Simulation summary

Within HSE06@PBE, MgZnO₂ in P4/mmm (+1.2% (001) biaxial strain) is found to have a theoretical smallest direct gap of 4.430 eV. Measurements on MgZnO2 (alloy, P63mc) find a band gap of 4.5 eV (film).
The (11-20) surface of TaMoN2 in P3m1 (4.6 Å film) was studied in DFT-r2SCAN, where its E_vac − EF equals 3.40 eV.
Within PBE+rVV10L, gamma-CuTi-type TiAg (+1.5% (001) biaxial strain) is found to have an atomic volume of 17.4 Å^3/atom. In the lab, unstrained TiAg (P4/mmm) shows a volume of 17.17 Å³/atom (diffraction).
TaO2(ClO2) in P321 was studied in r2SCAN, of the electrons alone, at long wavelengths, where its optical anisotropy Δn equals 0.040 and its refractive index equals 1.911.
Within DFT-PBEsol, LiInO₂ in I4₁/amd is found to have a bulk modulus K of 103 GPa.
Within r2SCAN with spin-orbit coupling, K3TeF in Pm-3m is found to have a valley splitting energy at the top of the valence band with the r2SCAN meta-GGA of 0.000 meV.
Within B3LYP, HfSiC₂ in P3m1 is found to have a theoretical E_gap of 2.44 eV.
YPt in Pm3̄m was studied in r2SCAN, from the optical spectrum, where its Drude plasma energy ħω_p equals 7.08 eV.
layered LiRhO₂ in R3̄m was studied in HSE06@PBE, where its theoretical E_gap equals 3.27 eV.
Within DFT-r2SCAN, zinc-blende MgSe is found to have a Fröhlich electron–LO-phonon coupling constant α for the conduction band of 0.72, a binding energy of the large electron polaron of 30.6 meV, a Fröhlich polaron coupling constant αh of valence-band holes of 1.87, a large hole polaron binding energy of 81.4 meV, a ⟨ħω_LO⟩ of 42 meV and a high-frequency relative permittivity used in polaron modelling of 4.24.
YOBr in P4/nmm was studied in optB86b-vdW, where its E_form equals -3.09 eV/atom.
CuScO₃ in R3c was studied in DFT-r2SCAN, where its site magnetic moment (max.) equals 0.85 μ_B, its magnetization equals 0.00 T and its ferromagnetic stabilization energy relative to the lowest competing magnetic order equals -186.7 meV per magnetic atom.
Within r2SCAN+rVV10, RbRh₂NbO₆ in P6₃22 is found to have a theoretical smallest direct gap of 1.95 eV.
Within DFT-r2SCAN, Li2PoF6 in P-31m is found to have an E_form of -2.74 eV/atom.
Within DFT-r2SCAN, CuAu-I GaAlAs₂ (+1.6% axial strain in the [001] direction) is found to have an average electron effective mass of 0.16 m₀.
Hf₂ZrC₃ in P3̄m1 was studied in DFT-PBEsol, where its E_form equals -1.00 eV/atom.